Computed values

a learned potential, harmonic, at constant volume, on a structure that the potential relaxed and DFT didn't gives KBi4 [F-43m] (element: K) a harmonic heat capacity at 298 K by a learned potential of 123.5 J/(mol K).

PBEsol, harmonic predicts that RbBaAs [F-43m] (element: Ba) has a ratio of the lowest phonon gap's upper edge to its lower (1 if there is no gap) by PBEsol of 1, a zero-point energy by PBEsol of 15.4 meV per atom, a vibrational entropy at 298 K by PBEsol of 150.0 J/(mol K), a harmonic heat capacity at 298 K by PBEsol of 73.8 J/(mol K), a mean frequency of Ba's vibrations by PBEsol of 67 cm⁻¹ and a root-mean-square displacement of Ba along one axis at 298 K by PBEsol of 0.138 Å.

PBEsol gives TlCu2Se2 [I4/mmm] a lowest optical phonon at the zone centre (negative if imaginary) of 40.25 cm⁻¹, a mean linear thermal expansion coefficient at 300 K of 27.11 10⁻⁶/K, a mean Grüneisen parameter at 300 K of 1.857, a heat capacity at constant pressure at 300 K of 128.10 J/(mol K) and an entropy at 298.15 K of 227.50 J/(mol K). When it is measured, the standard entropy is 216.2 J/(mol K) (298 K, EMF of cells with a Cu+ solid electrolyte).

PBEsol gives BeMgZnTe3 [P3m1] a heat capacity at constant pressure at 300 K of 138.30 J/(mol K), an entropy at 298.15 K of 215.94 J/(mol K) and a long-wavelength refractive index (mean over directions) of 2.717.